Nb8Ga in Fmmm
functional: GGA-PBEsol
remark: without LO-TO splitting
highest zone-center phonon frequency: 213 cm⁻¹

Ba2Ca2InGa3Al4 in I4mm
functional: r²SCAN
remark: without LO-TO splitting
highest zone-center phonon frequency: 272 cm⁻¹

Al6AsSb5 in P3m1
functional: GGA-PBEsol
remark: without LO-TO splitting
highest zone-center phonon frequency: 352 cm⁻¹

ReIr5 in Cmmm, +3% biaxial strain parallel to (001), zero out-of-plane strain
functional: PET-OMAD-S (machine-learned potential)
remark: without LO-TO splitting
highest zone-center phonon frequency: 180 cm⁻¹

Ba3Be3AsP2H3 in R3
functional: GGA-PBEsol
remark: without LO-TO splitting
highest zone-center phonon frequency: 1478 cm⁻¹

Rb2AgInF6 in Fm-3m
functional: B1WC
remark: without LO-TO splitting
highest zone-center phonon frequency: 521 cm⁻¹

ZrNbAs in I4/mmm, +1.6% biaxial strain parallel to (001), zero out-of-plane strain
functional: r²SCAN
remark: without LO-TO splitting
highest zone-center phonon frequency: 264 cm⁻¹

Hf2AlC in R-3m
functional: HSE
remark: without LO-TO splitting
highest zone-center phonon frequency: 615 cm⁻¹

GeC2O4 in C2/c
functional: r2SCAN+rVV10
remark: without LO-TO splitting
highest zone-center phonon frequency: 1693 cm⁻¹

LaMo2Si2C in P4/mmm, +1.6% [110] uniaxial strain
functional: HSE
remark: without LO-TO splitting
highest zone-center phonon frequency: 520 cm⁻¹

Ru3Al5 in I4mm
functional: PET-OMAD-S (machine-learned potential)
remark: without LO-TO splitting
highest zone-center phonon frequency: 406 cm⁻¹

Ba3O in Cmme
functional: r2SCAN+rVV10
remark: has imaginary modes; without LO-TO splitting
highest zone-center phonon frequency: 409 cm⁻¹

ZrAlGa2 in P4/mmm, constrained to the ZrZnGa2 lattice
functional: SevenNet-l3i5 (machine-learned potential)
remark: without LO-TO splitting
highest zone-center phonon frequency: 245 cm⁻¹

Rb3K3OTe2 in Fmm2
functional: r²SCAN
remark: without LO-TO splitting
highest zone-center phonon frequency: 325 cm⁻¹

Hf3Te2 in I4/mmm, +1.5% [100] uniaxial strain
functional: rVV10
remark: without LO-TO splitting
highest zone-center phonon frequency: 164 cm⁻¹

TiPt5P in P4/mmm
functional: HSE
remark: without LO-TO splitting
highest zone-center phonon frequency: 353 cm⁻¹

(VO)2F4·3H2O in C2/c
functional: r2SCAN+U+rVV10
remark: without LO-TO splitting
highest zone-center phonon frequency: 3514 cm⁻¹

α-zinc pyrovanadate
functional: r²SCAN
remark: without LO-TO splitting
highest zone-center phonon frequency: 980 cm⁻¹

MgGeO3 (magnesium metagermanate) in P21/m
functional: r2SCAN+D3(BJ)
remark: without LO-TO splitting
highest zone-center phonon frequency: 878 cm⁻¹
expt.: MgGeO3 (R-3): highest zone-centre phonon 722 cm⁻¹ (powder, Raman and infrared spectroscopy)

PdCrF6 in P-1
functional: r2SCAN+U
remark: without LO-TO splitting
highest zone-center phonon frequency: 539 cm⁻¹

Ga3BP4 in P-4m2, under biaxial strain of +0.75% in the (001) plane
functional: DFT-LDA
remark: without LO-TO splitting
highest zone-center phonon frequency: 632 cm⁻¹

M-type LuTaO4 in C2/c
functional: r²SCAN
remark: without LO-TO splitting
highest zone-center phonon frequency: 824 cm⁻¹

hexagonal tungsten bronze iron trifluoride
functional: r2SCAN+U
remark: without LO-TO splitting
highest zone-center phonon frequency: 624 cm⁻¹

In2B4N3P3 in C222
functional: GGA-PBEsol
remark: without LO-TO splitting
highest zone-center phonon frequency: 1015 cm⁻¹

Y4Al4O11 in Pm
functional: r²SCAN
remark: without LO-TO splitting
highest zone-center phonon frequency: 731 cm⁻¹

AuSnBi in P3m1
functional: r²SCAN
remark: without LO-TO splitting
highest zone-center phonon frequency: 131 cm⁻¹

delta′-niobium mononitride in P63/mmc, under biaxial strain of -0.5% in the (11-20) plane
functional: GGA-PBEsol
remark: without LO-TO splitting
highest zone-center phonon frequency: 670 cm⁻¹

Na2GeMoN4 in I-4, +1.6% [001] uniaxial strain
functional: r2SCAN+D3(BJ)-ATM
remark: without LO-TO splitting
highest zone-center phonon frequency: 976 cm⁻¹

MgCd2HgTe4 in P-42m, at p = 4 GPa
functional: HSE
remark: without LO-TO splitting
highest zone-center phonon frequency: 282 cm⁻¹

Ba3Au2Cd2As4 in P-3m1, constrained to the Ba3Au2Zn2As4 lattice
functional: MACE-MPA-0 (machine-learned potential)
remark: without LO-TO splitting
highest zone-center phonon frequency: 161 cm⁻¹

Rb3TaSe4 in I-43m
functional: GGA-PBEsol
remark: without LO-TO splitting
highest zone-center phonon frequency: 267 cm⁻¹

ZrTiO4 (zirconium titanate) in P2/c
functional: r²SCAN
remark: without LO-TO splitting
highest zone-center phonon frequency: 781 cm⁻¹
expt.: ZrTiO4 (alloy, Pbcn): highest zone-centre phonon 799 cm⁻¹ (Raman spectroscopy)